Computed values

Ti₄Ni₄Zn₂Ge₅ (I4̄, no. 82) / DFT-HSE06 / calculated energy band gap: 0.64 eV
MnCrF₅ (C2/c, no. 15), Cr_Mn–Mn_Cr double antisite, charge: 0 / r2SCAN+U / energy required to interchange two atoms on nearby lattice sites: 1.21 eV
Zr₃RhGa₅ (P6̄2m, no. 189) / DFT-r2SCAN / Zr-4d N(EF) per eV per Zr atom: 0.69 / Rh-4d N(EF) per eV per Rh atom: 0.26 / Ga-4s N(EF) per eV per Ga atom: 0.008 / Ga-4p N(EF) per eV per Ga atom: 0.10
BaMg2(AsO4)2 (R-3), at 600 K / DFT-r2SCAN / median heat-carrier speed in the least thermally conductive direction: 1.5 km s⁻¹ / median lifetime of the phonons responsible for heat conduction along the hardest heat-flow direction: 4.6 ps
Tm₂O₃(110) [Ia3̄]/GeTe(112̄0) [R3m] interface / r2SCAN+rVV10 with HSE06 band edges (remark: 4f levels left out) / VBO (Tm₂O₃ relative to GeTe): -3.35 eV / CBO (Tm₂O₃ relative to GeTe): 1.59 eV
Sr₄GeTeI₂ (P2/m, no. 10) / DFT-HSE06 / calculated energy band gap: 0.56 eV
C18H26N4O12Zn (P-1) / r2SCAN+rVV10 / ratio of bulk modulus to shear modulus: 2.77 / longitudinal elastic wave velocity (vl): 4.55 km s⁻¹ / transverse acoustic velocity: 2.25 km s⁻¹ / mean sound velocity vm: 2.52 km s⁻¹ / ΘD: 370 K / minimum lattice contribution to the thermal conductivity: 1.2 W m⁻¹ K⁻¹
Ba₃In₂O₆ (I4/mmm, no. 139), free carriers (electrons) / r2SCAN + SOC / S at carrier concentration 1e+18 cm⁻³ and T = 300 K: -379 uV/K / S at carrier concentration 1e+19 cm⁻³ and T = 300 K: -192 uV/K / S at carrier concentration 1e+20 cm⁻³ and T = 300 K: -66 uV/K
aluminum-nitrogen glass (50 at.% Al and 50 at.% N), N vacancy (VN), mean value for the sites sampled / DFT-HSE06 (remark: this method failed its lab check in oxides; a learned potential made the glass) / defect U_eff, charge state +2: -0.21 eV / defect U_eff, charge state +1: 2.11 eV
Y₂Ni₄AlGe₃ (P4̄m2, no. 115), uniaxial strain ε = -1.5% along [100] / HISS / density of electronic states g(E) within roughly 0.2 eV on either side of the Fermi level: 0.415 states/eV per atom
tetragonal TlSe, free holes / HSE06 + SOC / S at carrier concentration 1e+18 cm⁻³ and T = 600 K: 267 uV/K / S at carrier concentration 1e+19 cm⁻³ and T = 600 K: 278 uV/K / S at carrier concentration 1e+20 cm⁻³ and T = 600 K: 112 uV/K
YCuAs2 (I4/mmm) / DFT-r2SCAN / V/N: 18.8 A^3/atom; vs lab value: YCuAs2 (P4/nmm): volume 18.67 Å³/atom (293 K, diffraction)
YPdGa₂Al₄ (P4/mmm, no. 123), (102) surface plane, Al-terminated, with Ga beneath / DFT-r2SCAN / vacuum work function: 4.43 eV
Pr₂Br₅ (P2₁/m, no. 11) / DFT-HSE06 (remark: 4f moments left out) / maximum absolute local magnetic moment on Pr (atomic-sphere integration): 0.18 μB
CaPbO₃ (Pnma, no. 62) / r2SCAN + SOC (remark: The undoped crystal's own electrons and holes change the coefficient by 10 μV/K or more up to 10¹⁸ per cm³ at 900 K, and the second set's often at heavier doping and lower temperature too. Those values hang on the gap, and on giving electrons and holes the same relaxation time. r2SCAN usually makes a gap too narrow. HSE06 gives these bands a gap of 1.70 eV) / intrinsic S at T = 900 K (DOS scattering model): -677 uV/K
ZnWO4 (P2/c) / DFT-r2SCAN / self-trapped electron level depth: 0.68 eV / EST (electron): 0.10 eV / E_CBM − E_level for an electron self-trapped on tungsten: 0.68 eV
La₆C₂N (C2/m, no. 12) / PET-OMAD-S (machine-learned potential) / VRH shear modulus G: 14.77 GPa / Hill-averaged Young's modulus: 40.60 GPa / isotropic Poisson ratio (VRH): 0.375 / polycrystalline longitudinal elastic wave velocity vl: 3.424 km s⁻¹ / speed of sound (shear waves, polycrystal): 1.532 km s⁻¹ / Debye temperature from elastic wave velocities: 174.7 K
tetragonal MoB / DFT-r2SCAN / phonon energy ħω below which 50% of the resistivity ρ(77 K) arises: 25 meV
K2TeSe4 (C2/m) / r2SCAN+rVV10 / conduction-band effective mass: 0.40 m_0
half-Heusler TiPtSn (F4̄3m, no. 216) / DFT-r2SCAN / 1D u_rms(Ti) at 298 K: 0.067 Å / 1D u_rms(Pt) at 298 K: 0.066 Å / 1D u_rms(Sn) at 298 K: 0.069 Å
Rb₂Cu₂TiS₄ (P4₂/mcm, no. 132), S vacancy (VS) / DD-RSH-CAM (remark: further charges may be stable) / (0/+1) CTL above the VBM: 2.28 eV / (0/+1) CTL below the CBM: 1.31 eV
1T-Gd₂CCl₂, evaluated at temperature T = 300 K / r2SCAN+rVV10 / κL ∥ a (within one 100 nm grain): 5.6 W m⁻¹ K⁻¹ / lattice contribution to the thermal conductivity along b within one grain of size 100 nm: 5.6 W m⁻¹ K⁻¹ / lattice thermal conductivity κL of an individual 100 nm crystallite along the c axis: 0.54 W m⁻¹ K⁻¹
LiTaN₂ (I4̄2d, no. 122) / vdW-DF-cx (remark: without LO-TO splitting) / highest-frequency Γ mode without LO–TO splitting: 917 cm⁻¹
NiNTe (P2₁/c, no. 14) / r2SCAN+rVV10 / principal component of the electric field gradient at the nickel site: -1.03 ×10²¹ V/m² / EFG asymmetry parameter η at the Ni site: 0.32 / unsigned quadrupole coupling constant (QCC) of Ni: 4.05 MHz / highest NQR transition frequency for Ni: 2.06 MHz / principal component of the electric field gradient at the nitrogen site: -11.2 ×10²¹ V/m² / EFG asymmetry parameter η at the N site: 0.00